CsLiTeCl6 (P312, trigonal), under 2 GPa pressure; HSE; computed smallest direct gap: 3.858 eV
fcc Ar (Fm-3m, cubic), under 2 GPa pressure; TASK; computed smallest direct gap: 13.37 eV [expt.: Ar (fcc, Fm-3m) at ambient pressure: band gap 14.2 eV]
CaAg2S4 (I4_1/a, tetragonal); r²SCAN (remark: doubtful: the gap is so narrow that the bands may be crossed or inverted); computed smallest direct gap: 0.137 eV
Hf2PtSe4Te2 (P3m1, trigonal); MGGAC (remark: doubtful: the gap is so narrow that the bands may be crossed or inverted); computed smallest direct gap: 0.746 eV
hexagonal perovskite Ba5Nb4O15; HSE; computed smallest direct gap: 4.183 eV [expt.: smallest direct gap 3.9 eV (powder, diffuse reflectance)]
ZnBr3 (C2), on the lattice of CdBr3; HSE (remark: doubtful: it relaxed to a cell whose proportions differ from the given one's by over 8%); computed smallest direct gap: 3.640 eV
SiF4 (I-43m); HSE06+D3; computed smallest direct gap: 10.86 eV
Ca2Sr2SiGe (P-4m2, tetragonal), under 1.5 GPa pressure; HSE; computed smallest direct gap: 0.817 eV
hexagonal-diamond Ge, uniaxial [1-100] strain of -2%; HSE; computed smallest direct gap: 0.331 eV
AlBP2 (Pmn2_1, orthorhombic), uniaxial [001] strain of +1.6%; r²SCAN; computed smallest direct gap: 0.956 eV
C4H3OsO4P (Cc, monoclinic), same cell size and shape as C4H3FeO4P; HSE06+D3; computed smallest direct gap: 4.233 eV
Pb2Zn2SeTe3 (P-4m2, tetragonal), same cell size and shape as Cd2Zn2SeTe3; GW (G0W0 from HSE06); computed smallest direct gap: 1.228 eV; median energy of the optical transitions: 4.720 eV
In3Al2SbSe6 (C2/m); HSE; computed smallest direct gap: 0.659 eV
TiO2 (P3_221, trigonal); HSE; computed smallest direct gap: 5.150 eV [expt.: TiO2 (anatase, I41/amd): smallest direct gap 3.98 eV (experiment quoted from earlier work)]
Al7P4Sb3 (R3m, rhombohedral), same cell size and shape as Ga7P4Sb3; optB88-vdW; computed smallest direct gap: 0.498 eV
In3GaP4 (Amm2), +0.75% biaxial strain in the (001) plane; HSE06@PBE; computed smallest direct gap: 1.232 eV [expt.: In0.75Ga0.25P (P63mc): band gap 1.6 eV (nanostructure, 10 K, photoluminescence assigned to band-to-band emission)]
cubic Cs2AgBiBr6; HSE; computed smallest direct gap: 3.259 eV [expt.: Cs2AgBiBr6 (Fm-3m): smallest direct gap 2.5 eV (film, optical absorption)]
Sb2S2Te, two-dimensional structure, parallel bilayer, S-on-S stacking; HSE12s; computed smallest direct gap: 1.499 eV
Al5PSb4 (R3m), +1% biaxial strain in the (0001) plane; HSE12; computed smallest direct gap: 1.120 eV
Lu2TaNbO8 (P2); optB88-vdW; computed smallest direct gap: 3.663 eV
Ba2ScSbO6 (Fm-3m, cubic), under biaxial strain of +1.5% in the (001) plane; r²SCAN; computed smallest direct gap: 4.060 eV [expt.: unstrained Ba2ScSbO6 (Fm-3m): band gap 4.2 eV (powder, diffuse reflectance)]
Te4Sb3AsI4 (Cm, monoclinic); rVV10; computed smallest direct gap: 0.845 eV
MgCd2Te3 (Cmc21), -1.5% uniaxial strain along [001]; DSH; computed smallest direct gap: 2.615 eV
Rb2NbSeCl5 (I4mm, tetragonal); r2SCANh; computed smallest direct gap: 2.626 eV; median energy of the optical transitions: 7.942 eV